First-principles data

When Ra3SrBi2O9 [#164] is calculated with HSE06, the calculated least direct gap is 1.32 eV, the calculated band gap with spin-orbit coupling is 1.25 eV and the calculated least direct gap with spin-orbit coupling is 1.25 eV.

When ordered BeTe0.6Se0.4 [#119] is calculated with GW (G0W0 from r²SCAN), the calculated least direct gap is 3.33 eV, the quasiparticle weight at valence top is 0.81, the quasiparticle weight at conduction bottom is 0.82, the calculated band gap with spin-orbit coupling is 3.02 eV and the calculated least direct gap with spin-orbit coupling is 3.06 eV.

We ran HSE06 on C10H12CuN4O6 [P-1] and found that its calculated least direct gap is 3.64 eV.

When Ba4Fe3Se10 [#14] is calculated with HSE06, the calculated least direct gap is 1.41 eV.

We ran HSE06 on Ba2ZnAs2 [Ibam] and found that its calculated least direct gap is 1.33 eV and its calculated band gap with spin-orbit coupling is 1.11 eV.

When BaTb2PdO5 [#127] is calculated with HSE06 (remark: 4f levels left out), the calculated least direct gap is 4.06 eV.

We ran HSE06 on Sr2CrTiO6 [#12] and found that its calculated least direct gap is 1.50 eV.

When SrYCoO4 [#39] is calculated with HSE06, the calculated least direct gap is 3.02 eV and the calculated band gap with spin-orbit coupling is 3.00 eV.

We ran HSE06 on SrCu2GeS4 [#121] and found that its calculated least direct gap is 1.97 eV.

When In2MoO5 [#15] is calculated with r2SCAN, the calculated least direct gap is 0.65 eV.

When C9H10EuN3O9 [#2] is calculated with HSE06, the calculated least direct gap is 2.42 eV.

When KLiMnO2 [C2/m] is calculated with HSE06, the calculated least direct gap is 3.28 eV.

When In3SbS6 [#11] is calculated with HSE06, the calculated least direct gap is 2.31 eV.

We ran HSE06 on C16H13NO4S [P-1] and found that its calculated least direct gap is 3.56 eV and its calculated band gap with spin-orbit coupling is 3.44 eV.

We ran HSE06 on Na3Pb2NpS6 [#12] and found that its calculated least direct gap is 1.31 eV.

We ran HSE06 on Sr2Am(PO4)2 [R-3m] and found that its calculated least direct gap is 2.20 eV.

When RaMn2As2 [I4/mmm] is calculated with r²SCAN+rVV10, the calculated least direct gap is 0.85 eV and the calculated band gap with spin-orbit coupling is 0.63 eV.

When TiSn(PO4)2 [#11] is calculated with r2SCAN, the calculated least direct gap is 2.31 eV and the calculated band gap with spin-orbit coupling is 2.22 eV.

We ran HSE06 on C8H8Ag2N4O5S [P-1] and found that its calculated least direct gap is 2.48 eV and its calculated band gap with spin-orbit coupling is 2.47 eV.

We ran HSE06 on Li2NiTiO4 [P2/m] and found that its calculated least direct gap is 3.16 eV.

We ran HSE06 on LiTl2CuTe2 [Ibam] and found that its calculated least direct gap is 1.00 eV, its calculated band gap with spin-orbit coupling is 0.78 eV and its calculated least direct gap with spin-orbit coupling is 0.86 eV.

We ran HSE06 on Ca2PbBr6 [#12] and found that its calculated least direct gap is 4.35 eV, its calculated band gap with spin-orbit coupling is 3.67 eV and its calculated least direct gap with spin-orbit coupling is 3.71 eV.

When BaC2O4·2H2O [#14] is calculated with HSE06, the calculated least direct gap is 5.11 eV and the calculated band gap with spin-orbit coupling is 5.09 eV.

We ran HSE06 on C17H17N3OS [#2] and found that its calculated least direct gap is 3.00 eV and its calculated band gap with spin-orbit coupling is 2.97 eV.

When K2Cd(SeO3)2 (R-3m) is measured, the band gap is 4.77 eV (powder, UV-vis diffuse reflectance). When K2Cd(SeO3)2 [R-3m] is calculated with HSE06, the calculated least direct gap is 5.68 eV and the calculated band gap with spin-orbit coupling is 5.47 eV.

When C22H24N4NiO8 [#2] is calculated with HSE06, the calculated least direct gap is 4.11 eV.

When Co3O2(BO3) [#55] is calculated with r²SCAN+U, the calculated least direct gap is 1.73 eV.

We ran HSE06 on HfZr2Pt4Sb4 [#121] and found that its calculated least direct gap is 1.92 eV, its calculated band gap with spin-orbit coupling is 1.13 eV and its calculated least direct gap with spin-orbit coupling is 1.77 eV.

We ran HSE06 on Yb3AuO6 [#2] and found that its calculated least direct gap is 3.55 eV.

When Sr4ScRh2O9 [P321] is calculated with r2SCAN, the calculated least direct gap is 0.47 eV.

When NpICl3 [P21/m] is calculated with HSE06, the calculated least direct gap is 2.03 eV.

We ran r2SCAN on VO2(M1) [P21/c] (no spin) and found that its calculated least direct gap is 0.58 eV.